{"formula": "Cu1 Ni1 O8 Te2", "sg": "P2_1/c, monoclinic", "xc": "DFT-HSE06", "calculated least direct gap [eV]": 2.70, "density [g/cm³]": 6.27}
{"formula": "Li1 Mn1 O2", "sg": "I4_1/a, tetragonal", "xc": "DFT-r2SCAN", "calculated least direct gap [eV]": 1.23}
{"formula": "Cs3 S4 Sb1", "sg": "Pnma, orthorhombic", "xc": "DFT-HSE06", "calculated least direct gap [eV]": 3.42}
{"formula": "Bi5 Se12 Y3", "sg": "Cm, monoclinic", "xc": "DFT-HSE06", "calculated least direct gap [eV]": 1.85}
{"formula": "Ba1 Hf2 O6 Ra1", "sg": "P6_3/mmc, hexagonal", "xc": "DFT-HSE06", "calculated least direct gap [eV]": 4.78}
{"formula": "Au3 Cs3 Sb2", "sg": "R-3m, rhombohedral", "xc": "HSEsol", "calculated least direct gap [eV]": 1.75, "density [g/cm³]": 7.11}
{"formula": "Be1 C2 Ca1 O6", "sg": "I-42d, tetragonal", "xc": "DFT-HSE06", "calculated least direct gap [eV]": 7.17}
{"formula": "Ba1 O5 Sr4", "sg": "I4/mmm, tetragonal", "xc": "DFT-HSE06", "calculated least direct gap [eV]": 3.65}
{"formula": "N2 Th1 Zn1", "sg": "P3m1, trigonal", "xc": "HSE06+D3", "calculated least direct gap [eV]": 3.37, "density [g/cm³]": 8.97, "energy above competing phases [meV/atom]": 91}
{"formula": "Gd1 Li1 O2", "sg": "R-3m, rhombohedral", "xc": "DFT-r2SCAN", "calculated least direct gap [eV]": 4.47}
{"formula": "Ba1 O6 Ra1 Th2", "sg": "Pmn2_1, orthorhombic", "xc": "DFT-HSE06", "calculated least direct gap [eV]": 5.26, "density [g/cm³]": 8.31, "energy above competing phases [meV/atom]": 8}
{"formula": "KPbIF4", "sg": "I4mm", "xc": "DFT-HSE06", "calculated least direct gap [eV]": 3.05}
{"formula": "LiAuO2", "sg": "C2/m", "xc": "DFT-PBE", "calculated least direct gap [eV]": 1.51}
{"formula": "Br1 Cl2 Cs1 Sn1", "sg": "P4/mmm, tetragonal", "xc": "HSEsol", "calculated least direct gap [eV]": 0.73, "density [g/cm³]": 3.77, "energy above competing phases [meV/atom]": 18, "observed": "Br1 Cl2 Cs1 Sn1 (alloy, Pm-3m): band gap = 2.42 eV (diffuse reflectance)"}
{"formula": "WSeBr4", "sg": "Cc", "xc": "DFT-r2SCAN", "calculated least direct gap [eV]": 1.43}
{"formula": "Be2GeSiN4", "sg": "I-42m", "xc": "r2SCANh", "calculated least direct gap [eV]": 4.58, "density [g/cm³]": 4.19, "energy above competing phases [meV/atom]": 6}